Calculated properties

[G0W0+BSE] ScOBr [P4/nmm]: lowest direct exciton binding energy = 0.651 eV, n_BSE(589 nm) = 2.166
[HSE06 hybrid DFT] diamond-cubic Ge, Be interstitial migration, +2 charge state: 3D migration barrier = 0.10 eV
[HISS] Ta4Co3 [P6/mmm]: density of electronic states g(E) within roughly 0.4 eV on either side of the Fermi level = 0.574 states/eV per atom
[r2SCAN shifted to the HSE06 gap] spinel ZnIn2S4: RI (long-wavelength limit) = 2.51, optical dielectric constant = 6.32, index of refraction n for 589 nm light = 2.67, photon energy at which the direct absorption coefficient reaches 1 μm⁻¹ = 2.75 eV, computed energy difference ΔE (absorption onset minus band gap) = 0.39 eV, photon energy at which the direct absorption coefficient reaches 10 μm⁻¹ = 3.84 eV; vs lab value: ZnIn2S4 (R3m): refractive index 2.5 (single crystal, at 480 nm, interference fringes at 10 micrometre wavelength); ZnIn2S4 (phase not stated): electronic permittivity 6 (in the basal plane, 300 K, uniaxial (non-spinel) modification, infrared)
[r2SCAN meta-GGA] CaYRh4Sn2 [P-6m2]: width of the hyperbolic region = 0.00 eV, mean imaginary dielectric constant ε₂ due to interband transitions at wavelengths of 800 to 2500 nm = 38
[GGA-PBEsol] LuAuO2 [P63/mmc]: elastic constant C13 = 109.8 GPa, elastic constant C33 = 324.1 GPa, elastic constant C44 = 9.98 GPa, ν (Hill average) = 0.391
[r2SCAN+rVV10] hexagonal MoS2(0001)/CaPtO3(010): ideal work of separation (W_sep) = 0.71 J m⁻², shortest interfacial contact distance = 2.82 Å, interface dipole Δ = 2.81 eV
[r2SCAN+rVV10] KSm2Sb3Se8 [Pnma], 121Sb Mössbauer spectrum: average isomer shift relative to InSb = -6.49 mm/s
[r2SCAN meta-GGA] KTmS2 [R-3m]: mh* (ab plane) = 0.61 m₀, mh* (∥ c) = 4.3 m₀
[r2SCAN+rVV10] Y2Se3 [C2/m]: electron occupation of the 4d subshell per yttrium atom = 1.8, electron occupation of the 4p subshell per selenium atom = 4.7, DOS-weighted average of E − E_VBM over occupied Se 4p states = -1.84 eV
[r2SCAN meta-GGA] Li3Ni4Ge4 [I-43m]: plasma energy = 3.57 eV, root-mean-square Fermi velocity = 4.67 ×10⁵ m/s, ρλ = 18.6 ×10⁻¹⁶ Ω m²
[r2SCAN meta-GGA] YCuO3 [Pnma]: C44 = 85.9 GPa, C55 = 63.8 GPa, C66 = 77.2 GPa
[r2SCAN meta-GGA] Fe2PdPt [P4/mmm]: site-projected magnetic moment of Fe = 3.28 μB, site-projected magnetic moment of Pd = 0.38 μB, site-projected magnetic moment of Pt = 0.43 μB
[r2SCAN+rVV10] RbFeSeS [C2/m]: energy separation to the next valence band of the same spin = 0.13 eV
[r2SCAN meta-GGA] BaSr2MgTe4 [P2/m], P2/m order with 46% unlike pairs: computed band-gap energy = 1.9 eV
[r2SCAN+rVV10 shifted to the HSE06 gap] TmSI [Pmmn]: RI (long-wavelength limit) = 2.18, optical dielectric constant = 4.76, index of refraction n for 589 nm light = 2.28, double refraction at long wavelengths = 0.093, birefringence Δn at 589 nm = 0.118, V-number = 15
[r2SCAN meta-GGA] Pd2IrS2 [Ibam]: heat of formation = -0.2 eV/atom
[r2SCAN+U] Fe15O16 [P1]: me* = 7.80 m₀
[r2SCAN meta-GGA] NpO2 [Fm-3m], (110) face, 9.4 Å film: VBM depth below vacuum = 2.9 eV
[r2SCAN meta-GGA] BaSr15 [P4/mmm], (001) face, terminated by 2 Sr over 2 Sr, 2 Sr, 2 Sr, 2 Sr, 2 Sr and BaSr and, on the other side, terminated by 2 Sr over BaSr: mean E_surf = 0.36 J m⁻², mean direction-averaged surface stress (tensile positive) = 0.2 N/m
[r2SCAN meta-GGA] FeCuAl2 [Fm-3m]: imaginary dielectric function ε2 (interband only) at 0.5 eV = 33, imaginary dielectric function ε2 (interband only) at 0.75 eV = 30, imaginary dielectric function ε2 (interband only) at 1 eV = 28, imaginary dielectric function ε2 (interband only) at 1.25 eV = 28, imaginary dielectric function ε2 (interband only) at 1.5 eV = 30, imaginary dielectric function ε2 (interband only) at 2 eV = 26
[PET-MAD-S 1.6 (machine-learned potential)] Ba2SrAl2As4 [C2/m]: heat of formation = -1.2 eV/atom
[r2SCAN meta-GGA] GdIr2Si2 [P4/nmm]: width of the hyperbolic region = 0.00 eV, mean imaginary dielectric constant ε₂ due to interband transitions at wavelengths of 800 to 2500 nm = 32
[r2SCAN+rVV10] a-Hf0.68Al0.17Zr0.15O1.92 (remark: a learned potential made the glass): mass density (ρ) = 8.112 g/cm³, Young's modulus (Y) = 156.162 GPa, mean cation coordination number = 6.150, mean bond distance = 2.072 Å, formation energy = -3.640 eV/atom